First-principles data

LaAgSn in P6₃/mmc; r²SCAN; Re εr at 633 nm wavelength 1.3; ε2 at 633 nm 15
wurtzite GaP in P6₃mc, (10-10) in-plane biaxial strain of +1.5%, no out-of-plane cell relaxation; GGA-PBEsol (remark: without LO-TO splitting); highest optical phonon frequency at Γ 350 cm^-1; vs lab value: unstrained GaP (F-43m): highest zone-centre phonon 364.8 cm⁻¹ (far-infrared ellipsometry)
Rb₆U₂Mo₄O₂₁ in P-1; HSE; calculated minimum direct energy gap 4.16 eV; calculated energy gap including spin-orbit interaction 3.78 eV; calculated SOC-corrected minimum direct gap 3.78 eV
BaRhGe₂ in Cmcm; r²SCAN; absorptive part of the interband relative permittivity at 3 eV 8.6; absorptive part of the interband relative permittivity at 5 eV 7.3
Ca2PdAu in P21/m; r²SCAN; zz component of the Pd electric-field-gradient tensor in its principal axis system 3.92 ×10²¹ V/m²; asymmetry parameter of the electric field gradient at Pd 0.80; magnitude of e²qQ/h at the Pd site 62.5 MHz; highest zero-field quadrupole resonance frequency of the Pd nuclei 17.1 MHz
YInO₃ in Pnma; HSE; calculated minimum direct energy gap 4.28 eV; calculated energy gap including spin-orbit interaction 4.28 eV; vs lab value: YInO3 (P63cm): band gap 3.8 eV (powder, diffuse reflectance edge)
Fr₄AtBr₃ in Cmmm; r2SCAN+rVV10; average volume per atom 53.3 Å³ per atom
KPuO₂ in R-3m; r²SCAN; effective mass of electrons 7.40 m_e
LaAu₉Sn₂ in R-3m; r²SCAN; product of resistivity and electron mean free path along the least favourable axis 21.1 ×10⁻¹⁶ Ω m²
(0001) Ni₃In₂S₂ shandite surface, spin-unpolarized; r2SCAN+rVV10; work function 4.81 eV
Sr₂GeSe₂S₂ in Ama2, electrons in the conduction band; r2SCAN + spin-orbit coupling; peak relaxation-time-normalized power factor at 300 K 2.9 ×10¹⁰ W/(m K² s); peak relaxation-time-normalized power factor at 600 K 7.4 ×10¹⁰ W/(m K² s); peak relaxation-time-normalized power factor at 900 K 11 ×10¹⁰ W/(m K² s)
alpha-ThSi2-type LaSi2 in I41/amd; PET-OMat-S (machine-learned potential); average volume per atom 21.7 Å³ per atom
TbCo₃Ga₂ in P6/mmm; r²SCAN; incompressibility 133 GPa
K2H2S in C2/c; WC; formation energy per atom -0.65 eV/atom
Al₀.₇Nb₀.₃O₁.₈/1L-WS₂ gate stack; r2SCAN with hybrid band edges (remark: a learned potential made the glass; this method failed its lab check); hole barrier from WS₂ into Al₀.₇Nb₀.₃O₁.₈ 3.139 eV
Ti₂Si₂O₇ in P2₁/c, double counting: following, bands: r2scan, kelvin: 1200; r2SCAN+DMFT at 1200 K, paramagnetic; DMFT bandgap Eg in the PM phase 2.1 eV; largest long-lived local moment along one axis in paramagnetic DMFT 0.98 μB; largest instantaneous local magnetic moment along one axis from DMFT 1.28 μB
C₃H₆N₆O₅ in P2₁/c, at p = 1.5 GPa; r2SCAN+D3(BJ); dilatation ΔV/V -6.142 %
Zr3Pt2 in P4/mbm; r²SCAN; color coordinate L* 80; CIELAB a* 1; colour coordinate b* 8; CIE 1976 a,b chroma 8
Cu₂CdSiTeS₃ in Cm; r²SCAN; average longitudinal optical (LO) phonon energy 29 meV
Ti₆InSn in Pmm2, (1+1) SL; r²SCAN; ρ 6.018 g/cm³; avg. NN distance rNN 2.837 Å; lattice parameter a 4.779 Å; b-axis length 5.706 Å; cell length c 5.270 Å; mean bond length at the In site for 12-fold coordination 2.951 Å
non-crystalline Hf₂₄.₄La₁₆.₂O₃₂.₁N₂₇.₃; r2SCAN+rVV10 (remark: a learned potential made the glass); mass density 8.09 g/cm³
FeNi₂Pt₆ in P4₂/mnm; r²SCAN; mean Bader effective charge QB of Fe 0.99 e; mean Bader effective charge QB of Ni 0.44 e; mean Bader effective charge QB of Pt -0.31 e
Ba₂Pt₇Zn₁₂ in P-6; r²SCAN; product of resistivity and electron mean free path along the least favourable axis 39.6 ×10⁻¹⁶ Ω m²
WB₄ in P6₃/mmc; r2SCAN+D3; orientation-averaged shear modulus G 236 GPa; E (polycrystalline average) 565 GPa; Poisson's ratio of a randomly oriented polycrystal 0.197; elastic stiffness c11 594 GPa; elastic stiffness c12 122 GPa; elastic stiffness c13 102 GPa
Ti₂Cr₃Mn in R-3m; r²SCAN; average local spin moment of manganese inside atom-centered spheres 1.48 μB
Eu₃AuO₆ in P-1; HSE; calculated band gap 3.01 eV
MnCo in Pm-3m, +1.5% uniaxial strain parallel to [001]; GGA-PBEsol; ρ 8.491 g/cm³; avg. NN distance rNN 2.437 Å; minimum distance from Co to its nearest neighbors 2.437 Å; distance from Co to its farthest first-shell neighbor 2.437 Å; strain averaged over the two transverse directions -0.495 %
Y₆PTe₃Se₂ in C2/m; r2SCAN+rVV10; DOS at the Fermi level 0.38 per eV per atom
Sc₂VAl₃ in R-3m; r²SCAN; mean ε2 over 800–2500 nm (interband only, no Drude term) 30
scheelite-type ZrGeO₄; Slack's formula on r2SCAN's elastic constants; κL (Slack, 300 K) 10.7 W m⁻¹ K⁻¹
schafarzikite-type ZnSb₂O₄, Te at the Sb position (Te_Sb); DD-RSH-CAM (remark: further charges may be stable); (-/+) level relative to the valence band maximum 3.39 eV; (-/+) level's depth below the conduction band minimum 0.96 eV; (3-/-) level relative to the valence band maximum 3.85 eV; (3-/-) level's depth below the conduction band minimum 0.50 eV
Ca₅Al₂P₆ in Pbam; r2SCAN + spin-orbit coupling (remark: The undoped crystal's own electrons and holes change the coefficient by 10 μV/K or more up to 10¹⁹ per cm³ at 900 K, and the second set's often at heavier doping and lower temperature too. Those values hang on the gap, and on giving electrons and holes the same relaxation time. r2SCAN usually makes a gap too narrow. HSE06 gives these bands a gap of 1.19 eV); intrinsic σ/τ along the a axis at 600 K 0.00070 ×10¹⁸ per Ω m s; intrinsic σ/τ along the a axis at 900 K 0.012 ×10¹⁸ per Ω m s; intrinsic b-axis conductivity normalised by the relaxation time τ at 600 K 0.0029 ×10¹⁸ per Ω m s; intrinsic b-axis conductivity normalised by the relaxation time τ at 900 K 0.054 ×10¹⁸ per Ω m s; σc/τ (undoped, 600 K) 0.010 ×10¹⁸ per Ω m s; σc/τ (undoped, 900 K) 0.22 ×10¹⁸ per Ω m s